Calculated properties

With r2SCAN+rVV10, we obtain for CsAuAs2 (C2/m) a bulk elastic modulus of 30 GPa. In experiments on Bi2Te3 (R-3m), the bulk modulus is 28.1 GPa (powder, equation-of-state fit below 3.2 GPa). With SevenNet-0+D3(BJ) (machine-learned potential), we obtain for Bi2Te3 (R-3m) (under 4.5 GPa) a bulk elastic modulus of 69 GPa. Experimentally, Ca (Fm-3m) has a bulk modulus of 17.2 GPa (fcc, 298 K, annealed). With DFT (PBE), we obtain for fcc Ca (Fm-3m) a bulk elastic modulus of 17 GPa. Calculations on K2CaMgF6 (Fm-3m) with PET-MAD-S 1.6 (machine-learned potential) yield a bulk elastic modulus of 64 GPa. Calculations on SrGaGeH (P3m1) (biaxial ε∥ = +1%, (0001) plane) with DFT (PBEsol) yield a bulk elastic modulus of 49 GPa. Calculations on Cu2MgTiO4 (C2/c) with DFT (r2SCAN) yield a bulk elastic modulus of 147 GPa. With DFT (r2SCAN), we obtain for LiMgRhSi (F-43m) a bulk elastic modulus of 114 GPa. Calculations on KFeMo2O8 (P-3m1) with DFT (r2SCAN) yield a bulk elastic modulus of 40 GPa. Calculations on antiperovskite Sc3InB with DFT (PBEsol) yield a bulk elastic modulus of 82 GPa. Calculations on NiMnCl6 (R-3) with r2SCAN+U+rVV10 yield a bulk elastic modulus of 43 GPa. With DFT (r2SCAN), we obtain for Cu2ZnSiS4 (Pmn21) a bulk elastic modulus of 87 GPa. With DFT (r2SCAN), we obtain for ThMnB4 (Cmmm) a bulk elastic modulus of 172 GPa. With SevenNet-0 (machine-learned potential), we obtain for LiZnSb (P4/nmm) a bulk elastic modulus of 34 GPa. With r2SCAN+rVV10, we obtain for Cs2Hg2ZnPo4 (C222) a bulk elastic modulus of 19 GPa. With DFT (PBE), we obtain for AuAl2 (Fm-3m) (on the lattice of PtAl2) a bulk elastic modulus of 137 GPa. Calculations on Mg2Pd5HgPb2 (R3m) with DFT (r2SCAN) yield a bulk elastic modulus of 105 GPa. Calculations on rocksalt ScSe with DFT (PBEsol) yield a bulk elastic modulus of 91 GPa. Calculations on DyOs3B2 (P6/mmm) with DFT (r2SCAN) yield a bulk elastic modulus of 275 GPa. Calculations on RbYS2 (R-3m) with DFT (PBEsol) yield a bulk elastic modulus of 46 GPa. Calculations on Ba2BeBiN (P21/m) (spin-restricted) with r2SCAN+rVV10 yield a bulk elastic modulus of 24 GPa. With r2SCAN+rVV10, we obtain for GdPt2Sn (P63/mmc) a bulk elastic modulus of 143 GPa. With SevenNet-l3i5 (machine-learned potential), we obtain for HfNbCN (P3m1) a bulk elastic modulus of 295 GPa. Calculations on Sr(OCN)2 (Fdd2) with r2SCAN+rVV10 yield a bulk elastic modulus of 48 GPa. With PET-OMAD-S (machine-learned potential), we obtain for Zn4SeTe3 (P-4m2) a bulk elastic modulus of 51 GPa.